When CuZn3GaS5 [P1] is calculated with r2SCAN, the mean atomic volume is 19.2 A^3/atom.
We ran vdW-DF2 on ScInS2 [R3m] (under 1 GPa) and found that its mean atomic volume is 24.4 A^3/atom.
When LiCa2NpN4 [I4/mmm] is calculated with r2SCAN, the mean atomic volume is 13.5 A^3/atom.
When CS14 [R-3m] (under 0.5 GPa) is calculated with PET-MAD-S 1.6+D3(BJ) (machine-learned potential), the mean atomic volume is 24.6 A^3/atom. Measurements on CS14 (R-3m) at ambient pressure find a volume of 25.30 Å³/atom (diffraction).
We ran r²SCAN+rVV10 on AgIn2AsS2 [I-4m2] and found that its mean atomic volume is 25.5 A^3/atom.
When Au2GeTe2 [P2_1/c] is calculated with r²SCAN+rVV10, the mean atomic volume is 28.7 A^3/atom.
When ordered K2SiTe0.125Se0.875S2 [Cm] is calculated with r²SCAN+rVV10, the mean atomic volume is 28.3 A^3/atom.
We ran r2SCAN on ZnGa2TiO6 [R-3m] and found that its mean atomic volume is 11.9 A^3/atom.
When B2 ScPt [Pm-3m] is calculated with vdW-DF-cx, the mean atomic volume is 17.4 A^3/atom. Measurements on it find a volume of 17.45 Å³/atom (diffraction).
We ran r2SCAN on CrRu2MoN4 [P-3m1] and found that its mean atomic volume is 9.6 A^3/atom.
We ran r2SCAN on Sc3ZrRu4 [R-3m] and found that its mean atomic volume is 16.5 A^3/atom.
When Au6CdAs [Pmm2] is calculated with r2SCAN, the mean atomic volume is 18.0 A^3/atom.
When ZrAgGa2 [P4/mmm] is calculated with r2SCAN, the mean atomic volume is 17.5 A^3/atom.
We ran PBEsol on BeCd5S4Te2 [P3m1] and found that its mean atomic volume is 25.8 A^3/atom.
When ordered Mg0.5Zn0.5In [R-3m] is calculated with r2SCAN, the mean atomic volume is 22.0 A^3/atom.
We ran r2SCAN on Pd6Si [Cmcm] and found that its mean atomic volume is 14.8 A^3/atom.